{"compound": "trigonal RaBi₂O₆", "space_group": "#162", "method": "hybrid DFT (HSE06)", "theoretical electronic band gap [eV]": 2.65}
{"compound": "ScAl2N3", "space_group": "Cmc21", "method": "G₀W₀@r2SCAN", "theoretical min. direct gap (G0W0, incl. SOC) [eV]": 4.85, "theoretical difference between the direct and fundamental band gaps (G0W0+SOC) [eV]": 0.00}
{"compound": "tetragonal BaTiO₃", "space_group": "#99", "system": "substitutional Si on the O site, site 1b at 0.5 0.5 0.04", "method": "hybrid DFT (HSE06)", "remark": "further charges may be stable; By its imaginary polar vibration the perfect crystal would distort at 0 K, and these numbers are for the undistorted form", "double donor level (2+/1+) above Ev [eV]": 3.31, "double donor level (2+/1+) below Ec [eV]": 0.04}
{"compound": "Ga₂Hf₂O₇ on a Si₃Ge substrate", "method": "dielectric-dependent PBE0", "remark": "a learned potential made the glass; this method failed its lab check", "theoretical energy gap of the insulator [eV]": 5.597}
{"compound": "ScSI", "space_group": "Pmmn", "method": "HSEsol", "theoretical smallest valence-to-conduction band separation at the same k-point [eV]": 2.72}
{"compound": "monoclinic EuGa", "space_group": "#12", "system": "(100) facet, Eu termination above Eu and 2 Ga", "method": "DFT (r2SCAN)", "local magnetic moment of the topmost Eu atoms [Bohr magnetons]": 6.86}
{"compound": "Ba2Ag2SeSF2", "space_group": "P4mm", "method": "r2SCAN + spin-orbit coupling", "magnitude of the valence-band spin splitting [meV]": 0.00, "energy separation of the spin-split conduction bands [meV]": 0.00, "conduction-band spin-splitting coefficient α [eV Å]": 0.09}
{"compound": "ZnAlON", "space_group": "Pca21", "method": "r2SCANh", "volume per atom [A^3/atom]": 10.9}
{"compound": "monoclinic La₄IrAsSe₂", "space_group": "#10", "method": "r2SCAN+rVV10", "real part of the dielectric constant at a wavelength of 633 nm": 11, "absorptive part ε2 of the complex permittivity for 633 nm light": 3.4}
{"compound": "YFe2NiGa4", "space_group": "R-3m", "method": "DFT-PBEsol", "bulk modulus K [GPa]": 124}
{"compound": "C2/m Sr₂Ru₃O₁₀(100)/Cmcm TiSi₂(001) interface", "method": "r2SCAN+rVV10", "work of separation W_sep [J m-2]": 2.63, "minimum atom–atom distance between film and substrate [angstrom]": 1.63, "contact potential difference V_CPD [eV]": -0.399}
{"compound": "monoclinic C₁₄H₈N₄S₂", "space_group": "#14", "method": "r2SCAN+rVV10", "n(C 2p) per atom summed over filled states": 2.5, "occupied C 2p band center relative to the valence band maximum [eV]": -5.80, "n(H 1s) per atom summed over filled states": 0.6, "occupied H 1s band center relative to the valence band maximum [eV]": -6.77, "n(N 2p) per atom summed over filled states": 3.3, "occupied N 2p band center relative to the valence band maximum [eV]": -4.19}
{"compound": "cubic VRuCuZn", "space_group": "#216", "method": "DFT-PBEsol", "remark": "without LO-TO splitting", "top zone-centre optical mode [1/cm]": 225}
{"compound": "Zr5Ga4", "space_group": "P63/mcm", "method": "DFT (r2SCAN)", "crystal density [g/cm3]": 6.97}
{"compound": "In4Sn3O12", "space_group": "P1", "method": "DFT (r2SCAN)", "r2SCAN band gap without spin-orbit coupling [eV]": 1.79, "experiment": "In4Sn3O12 (phase not stated): optical gap 3.5 eV (film, 1e+21 carriers per cm³, 298 K, rough value, sputtered at room temperature, degenerate n-type, optical transmission)"}
{"compound": "monoclinic Li₂CoF₅", "space_group": "#15", "method": "r2SCAN+U shifted to the HSE06 gap", "long-wavelength refractive index": 1.53, "ε∞": 2.35, "optical constant n at 589 nm": 1.55, "birefringence in the long-wavelength limit": 0.097, "Δn at 589 nm": 0.109, "Abbe coefficient": 31}
{"compound": "tetragonal In₂MoO₆", "space_group": "#136", "method": "r2SCAN + spin-orbit coupling", "remark": "The undoped crystal's own electrons and holes change the coefficient by 10 μV/K or more up to 10¹⁸ per cm³ at 900 K, and the second set's often at heavier doping and lower temperature too. Those values hang on the gap, and on giving electrons and holes the same relaxation time. r2SCAN usually makes a gap too narrow. HSE06 gives these bands a gap of 2.32 eV", "undoped Seebeck coefficient at 900 K [uV/K]": -480}
{"compound": "P3̄1m PbSb₂O₆(112̄0)/Fd3̄m Si(110) junction, coincidence cell 2", "method": "r2SCAN+rVV10 with HSE06 band edges", "band offset VBM(PbSb₂O₆) − VBM(Si) [eV]": -2.07, "band offset CBM(PbSb₂O₆) − CBM(Si) [eV]": 0.0307}
{"compound": "hexagonal LuPdAl", "space_group": "#189", "method": "DFT (r2SCAN)", "ΔEf [eV/atom]": -0.90}
{"compound": "MnUI6", "space_group": "P-31m", "method": "r2SCAN+U+rVV10", "n(Mn 3d) per atom summed over filled states": 5.2, "occupied Mn 3d band center relative to the valence band maximum [eV]": -4.26, "n(U 6d) per atom summed over filled states": 2.4, "n(U 5f) per atom summed over filled states": 2.9, "occupied U 5f band center relative to the valence band maximum [eV]": -0.72, "n(I 5p) per atom summed over filled states": 5.2}
{"compound": "selenium replacing silicon at the interface of C54 TiSi₂(010) on Si(001)", "system": "1.35×10¹⁴ per cm²", "method": "DFT (r2SCAN)", "remark": "the contact is strongly strained; an idealized interface; this method failed its lab check", "E(X_Si, bulk C54-TiSi₂) − E(main interface site) [eV]": 0.66}
{"compound": "Na3Ba3P2Sb", "space_group": "P-62m", "method": "PET-OMat-S (machine-learned potential)", "C44 [GPa]": 23.94, "isotropic Poisson ratio (VRH)": 0.219, "polycrystalline longitudinal sound velocity [km s⁻¹]": 3.836, "aggregate shear-wave velocity VS [km s⁻¹]": 2.302, "Debye temperature derived from elastic moduli [K]": 241.3}
{"compound": "monoclinic Ba₄IrSe", "space_group": "#12", "method": "r2SCAN+rVV10", "Ba 5d PDOS at EF (states/eV/Ba atom)": 0.48, "Ir 5d PDOS at EF (states/eV/Ir atom)": 0.089, "Se 4p PDOS at EF (states/eV/Se atom)": 0.10}
{"compound": "monoclinic BaAgNbSe₄", "space_group": "#11", "method": "r2SCAN+rVV10 and r2SCAN", "centre of the most intense infrared absorption band [1/cm]": 335, "absolute infrared intensity of the most intense band [km/mol]": 286, "total integrated IR intensity [km/mol]": 1002, "frequency of the highest polar LO mode [1/cm]": 351}
{"compound": "dolomite-type MgSn(BO₃)₂", "system": "vacancy on the Mg sublattice, in the growth that favours it most", "method": "r2SCAN with HSE06 band edges", "remark": "further charges may be stable", "formation energy in the -1 charge state with the Fermi level at the valence band maximum [eV]": 6.56, "formation energy in the -2 charge state with the Fermi level at the valence band maximum [eV]": 8.81}
{"compound": "trigonal CsCu₃S₂", "space_group": "#164", "method": "r2SCAN+rVV10 and r2SCAN", "average LO phonon energy [meV]": 14}
{"compound": "monoclinic Sr₂FeTaO₆", "space_group": "#14", "system": "(101̄) facet, 2 O termination above O, from the bulk band edges", "method": "r2SCAN+U", "E_vac − E_CBM [eV]": 3.78}
{"compound": "YAlO3", "space_group": "Pnma", "system": "-1.6% biaxial strain in the (001) plane", "method": "DFT-PBEsol", "min. optical phonon freq. at Γ (imag. as negative) [1/cm]": 129.9, "average high-frequency dielectric constant": 4.172, "direction-averaged n(0)": 2.043, "experiment": "unstrained YAlO3 (orthorhombic distorted perovskite (Pbnm), Pnma): electronic permittivity 3.7 (single crystal, along c, 300 K, spectroscopic ellipsometry); unstrained YAlO3 (orthorhombic, Pnma): refractive index 1.938 (single crystal, at 589 nm, birefringent)"}
{"compound": "orthorhombic Y₂BiNpO₈", "space_group": "#65", "method": "DFT (r2SCAN)", "volume per atom [A^3/atom]": 14.8}
{"compound": "rhombohedral K₃Ce₃PuO₈", "space_group": "#166", "method": "r2SCAN+U", "maximum local spin magnetic moment μ_spin within a sphere [Bohr magnetons]": 3.62}
{"compound": "orthorhombic La₆YMg₅", "space_group": "#65", "method": "DFT (r2SCAN)", "elastic constant C44 [GPa]": 31.6, "elastic constant C55 [GPa]": 32.3, "elastic constant C66 [GPa]": 8.0}
{"compound": "orthorhombic La₂AgMg", "space_group": "#38", "method": "DFT (r2SCAN)", "ΔEf [eV/atom]": -0.12}